First-principles data

barium hexafluorogermanate (BaGeF$_{6}$) (R$\bar{3}$, No. 148) was studied in HSE06 hybrid DFT, where its calculated least direct gap equals 8.71 eV and its calculated band gap with spin-orbit coupling equals 8.71 eV.
AuCsO (I4/mmm, No. 139) was studied in r2SCAN+rVV10, where its calculated least direct gap equals 1.55 eV and its calculated band gap with spin-orbit coupling equals 1.46 eV.
RhFeAc$_{2}$O$_{6}$ (P2$_{1}$/c, No. 14) was studied in r2SCAN+U, where its calculated least direct gap equals 1.54 eV and its calculated band gap with spin-orbit coupling equals 1.43 eV.
CsFeC$_{3}$N$_{3}$ (Fm$\bar{3}$m, No. 225) was studied in HSE06 hybrid DFT, where its calculated least direct gap equals 5.10 eV and its calculated band gap with spin-orbit coupling equals 5.06 eV.
FeMgCuO$_{3}$ (P2$_{1}$/c, No. 14) was studied in r2SCAN+U, where its calculated least direct gap equals 1.30 eV.
Zr$_{2}$In$_{2}$MnSe$_{6}$ (C2/m, No. 12) was studied in HSE06 hybrid DFT, where its calculated least direct gap equals 0.62 eV.
Within HSE06 hybrid DFT, CdSr$_{2}$Cl$_{6}$ (P2$_{1}$/c, No. 14) is found to have a calculated least direct gap of 5.74 eV and a calculated band gap with spin-orbit coupling of 5.73 eV.
Within HSE06 hybrid DFT, CeAg₂NaBr₆ (#146) is found to have a calculated least direct gap of 3.54 eV.
GaAg$_{2}$BO$_{4}$ (I$\bar{4}$, No. 82) was studied in HSE06 hybrid DFT, where its calculated least direct gap equals 2.46 eV and its calculated band gap with spin-orbit coupling equals 2.02 eV.
strontium zirconium selenide (SrZrSe$_{3}$) (Pnma, No. 62) was studied in HSE06 hybrid DFT, where its calculated least direct gap equals 0.83 eV and its calculated band gap with spin-orbit coupling equals 0.78 eV.
Within HSE06 hybrid DFT, CsAuI2Br (I4/mmm) is found to have a calculated least direct gap of 0.79 eV, a calculated band gap with spin-orbit coupling of 0.71 eV and a calculated least direct gap with spin-orbit coupling of 0.74 eV.
Li$_{2}$B$_{6}$O$_{9}$F$_{2}$ (Cc, No. 9) was studied in HSE06 hybrid DFT, where its calculated least direct gap equals 8.20 eV and its calculated band gap with spin-orbit coupling equals 8.11 eV.
Ru$_{2}$OCl$_{6}$ (C2/m, No. 12) was studied in HSE06+D3, where its calculated least direct gap equals 1.24 eV, its density equals 3.82 g/cm³ and its energy above competing phases equals 73 meV/atom.
MgIn2Se4 (Fd-3m) was studied in HSE06 hybrid DFT, where its calculated least direct gap equals 1.84 eV and its calculated band gap with spin-orbit coupling equals 1.73 eV.
BaCrSbO6 (P312) was studied in HSE06 hybrid DFT, where its calculated least direct gap equals 2.57 eV and its calculated band gap with spin-orbit coupling equals 2.49 eV.
rubidium hexabromostannate (Rb$_{2}$SnBr$_{6}$) (I4/m, No. 87) was studied in HSE06 hybrid DFT, where its calculated least direct gap equals 2.29 eV, its calculated band gap with spin-orbit coupling equals 2.18 eV and its calculated least direct gap with spin-orbit coupling equals 2.18 eV.
Ce$_{3}$LiK$_{3}$S$_{8}$ (R$\bar{3}$m, No. 166) was studied in HSE06 hybrid DFT, where its calculated least direct gap equals 1.98 eV, its calculated band gap with spin-orbit coupling equals 1.80 eV and its calculated least direct gap with spin-orbit coupling equals 1.85 eV.
CdHgO$_{2}$ (C2/m, No. 12) was studied in r2SCANh, where its calculated least direct gap equals 1.80 eV, its calculated band gap with spin-orbit coupling equals 1.82 eV, its density equals 8.95 g/cm³ and its energy above competing phases equals -17 meV/atom.
Within HSE06 hybrid DFT, Rb2Hg2Te2S (C2/m) is found to have a calculated least direct gap of 1.55 eV, a calculated band gap with spin-orbit coupling of 1.10 eV and a calculated least direct gap with spin-orbit coupling of 1.38 eV.
CsPdRu2O8 (C2/m) was studied in HSE06 hybrid DFT, where its calculated least direct gap equals 1.17 eV.
Within HSE06 hybrid DFT, K4SnTe2Se2 (Pnma) is found to have a calculated least direct gap of 2.42 eV, a calculated band gap with spin-orbit coupling of 2.29 eV and a calculated least direct gap with spin-orbit coupling of 2.29 eV.
zircon-type lutetium orthovanadate (on the r2SCAN structure) was studied in CAM-B3LYP, where its calculated least direct gap equals 7.61 eV. As measured, it has a band gap of 3.79 eV (normal-incidence reflectance maximum).
Within r2SCAN+U, potassium nickel trichloride (KNiCl$_{3}$) (P6$_{3}$cm, No. 185) is found to have a calculated least direct gap of 3.43 eV.
Within HSE06 hybrid DFT, SrSiTeO$_{6}$ (P$\bar{3}$1c, No. 163) is found to have a calculated least direct gap of 5.56 eV, a calculated band gap with spin-orbit coupling of 5.45 eV and a calculated least direct gap with spin-orbit coupling of 5.56 eV.